Calculated properties

formula; space group; case; theory; remark; result; experiment
Tl3PmBi2S6; C2/m; -; r2SCAN+rVV10; -; "effective mass mn* for electrons 7° away from [10−1] 0.17 m_0; effective mass of electrons along the crystallographic b axis 0.36 m_0; effective mass mn* for electrons 12° away from [101] 0.38 m_0"; -
WPtCu; P4/nmm; -; DFT (r2SCAN); -; "optical dielectric constant (real part, 633 nm) -2.4; optical dielectric constant (imaginary part, 633 nm) 35"; -
TlCdVF6; Imma; -; r2SCAN+U; -; "per-atom electron population of the occupied V(3d) states 2.9; DOS-weighted average of E − E_VBM over occupied V 3d states -2.42 eV; per-atom electron population of the occupied F(2p) states 5.7; DOS-weighted average of E − E_VBM over occupied F 2p states -4.75 eV"; -
Ca6SbO8; Fm-3m; -; DFT (r2SCAN); -; "400–700 nm absorption cross section per volume of a sphere in water in the small-particle limit 5.9 μm²/μm³; 700–1350 nm absorption cross section per volume of a sphere in water in the small-particle limit 0.97 μm²/μm³"; -
CsOsHBr6; P-1; -; r2SCAN+rVV10; -; "mh* (12° from b) 4.0 m_0; hole mass along an axis tilted 20° from [11−1] 9.0 m_0; hole mass along an axis tilted 4° from [101] 19 m_0"; -
RbPaSe2S; P4/mmm; -; r2SCAN+rVV10; -; "shortest Pa–S bond length 2.60 Å; shortest Pa–Se bond length 2.74 Å; shortest Rb–Se bond length 3.78 Å"; -
P213 RuSi(110) on P-4m2 AlInP2(112) [zincblende (110)]; -; -; r2SCAN+rVV10; -; "work of separation 1.86 J m⁻²; closest atomic contact across the interface 2.17 Å; interface dipole 0.42 eV"; -
Sr2PdH4; I4/mmm; -; PET-MAD-S 1.6 (machine-learned potential); -; "isotropic shear modulus μ (Hill approximation) 21.31 GPa; Young's modulus E in the Hill approximation 53.83 GPa; C11 84.88 GPa; C12 10.79 GPa; C13 19.01 GPa; C33 73.33 GPa"; -
Li8Pb3; R-3m; free holes; r2SCAN+SOC; The undoped crystal's own electrons and holes change the coefficient by 10 μV/K or more up to 10²⁰ per cm³ at 300 K, up to 10²¹ at 600 K and up to 10²¹ at 900 K, and the second set's often at heavier doping and lower temperature too. Those values hang on the overlap, and on giving electrons and holes the same relaxation time. r2SCAN can close a real gap. HSE06 gives these bands no gap; "thermoelectric power at 300 K and a carrier density of 1e+18 cm⁻³ 2 uV/K; thermoelectric power at 300 K and a carrier density of 1e+19 cm⁻³ 2 uV/K; thermoelectric power at 300 K and a carrier density of 1e+20 cm⁻³ 2 uV/K; thermoelectric power at 300 K and a carrier density of 1e+21 cm⁻³ 1 uV/K"; -
Pt5SnSi; P4/mmm; -; DFT (r2SCAN); -; "colour parameter L* 81; color coordinate a* 3; CIE b* 0.00; C* value in CIELAB color space 3"; -
C12H15BN2; P21/m; -; r2SCAN+rVV10; -; "hole mass along the b-axis 1.4 m_0; effective mass of holes in the a direction 4.3 m_0; mh* (⊥ ab plane) 12 m_0"; -
Re2S2TeSe; Imm2; -; hybrid DFT (HSE06); doubtful; calculated band gap 0.46 eV; -
Tb4Ga13; P2/m; -; DFT (r2SCAN); -; "density 7.49 g/cm³; density of states at the Fermi level 0.344 per eV per atom"; -
Bi in place of Si at the interface of MoSi2(001) on Si(110); -; 1.59×10¹⁴ per cm²; hybrid DFT (HSE06); "the contact is strongly strained; the reference site may not be converged; an idealized interface; the same calculation in r2SCAN failed its lab check"; "energy of segregation from the silicon interior to the interface -1.15 eV; E(solute at interface) − E(solute in bulk MoSi2) -2.80 eV; ΔE for impurity transfer (bulk Si → bulk MoSi2) 1.65 eV"; -
magnesium metastannate; R3c; -; r2SCAN with HSE06 band edges; -; "p-type doping limit above the VBM 1.98 eV; n-type doping limit (E_CBM − EF) -0.28 eV"; -
Na2SrV4O12; P4/nbm; T/K = 300; DFT (r2SCAN); -; "wavenumber below which vibrational modes carry 50% of the heat current 54 cm^-1; wavenumber below which vibrational modes carry 90% of the heat current 243 cm^-1"; -
BaZn2F6; C2/m; -; DFT (r2SCAN); -; ΔHf -3.09 eV per atom; -
silver indium telluride; I-42d; -; PET-MAD-S 1.6 (machine-learned potential); -; V/N 34.0 Å3/atom; volume = 33.02 Å³/atom (diffraction)
TlGdP2Se6; P21; -; r2SCAN+rVV10; -; "electric field gradient (EFG) Vzz at thallium nuclei 4.89 ×10²¹ V/m²; EFG asymmetry (Tl) 0.21; electric field gradient (EFG) Vzz at gadolinium nuclei -5.89 ×10²¹ V/m²; EFG asymmetry (Gd) 0.88; magnitude of CQ(Gd) 181 MHz; maximum gadolinium nuclear quadrupole resonance (NQR) frequency 102 MHz"; -
Y2Rh3GaGe4; P-4m2; gallium-site cadmium, substituted fraction x = 1/4; DFT (PBEsol); -; substitution energy E_sub 0.48 eV; -
Pd3Pt; I4/mmm; -; DFT (r2SCAN); -; "ρλ figure of merit along the worst transport axis 7.97 ×10⁻¹⁶ Ω m²; transport spin polarization -10 %"; -
BiMoO4; Cmcm; -; r2SCAN+U; -; transport spin polarization 100 %; -
Zn2Si5O12; P2; -; DFT (r2SCAN); -; calculated lowest direct bandgap 5.05 eV; -
MgAu4As2; P42/mnm; at the lattice parameters of MgAu4P2; r2SCAN-L; -; D(E) averaged from about 0.4 eV below to about 0.4 eV above EF 0.184 states/eV per atom; -
indium vanadate; I41/amd; -; DFT (r2SCAN); -; "per-atom electron population of the occupied O(2p) states 4.8; DOS-weighted average of E − E_VBM over occupied O 2p states -2.07 eV"; -
MgRuSbO6; P42nm; -; DFT (r2SCAN); -; total magnetic moment per atom 0.00 μ_B/atom; -
TaB on AlGaAs2(001); -; -; DFT (r2SCAN); -; interfacial energy 2.05 J m⁻²; -
Co2NiPt3; Cmmm; -; DFT (r2SCAN); -; density of states at the Fermi energy 0.75 per eV per atom; -
HfCoRu2B; P4/mmm; -; DFT (r2SCAN); -; "per-atom electron population of the occupied Hf(5d) states 2.7; band center ε_5d − EF of occupied Hf states -2.80 eV; per-atom electron population of the occupied Co(3d) states 7.7; band center ε_3d − EF of occupied Co states -2.42 eV; per-atom electron population of the occupied Ru(4d) states 7.3; band center ε_4d − EF of occupied Ru states -2.77 eV"; -
LaAgCdSb2; P3m1; -; hybrid DFT (HSE06); -; lowest zone-center optical phonon frequency (negative if imaginary) 45.36 cm^-1; -
KIn(TeO3)2; Pnma; -; r2SCAN0; -; V/N 16.0 Å3/atom; volume = 16.01 Å³/atom (298 K, diffraction)
LaBiO2Cl2; P4mm; -; DFT (r2SCAN); -; "electron effective mass in the ab plane 0.34 m_0; electron m* (∥ c) 0.39 m_0"; -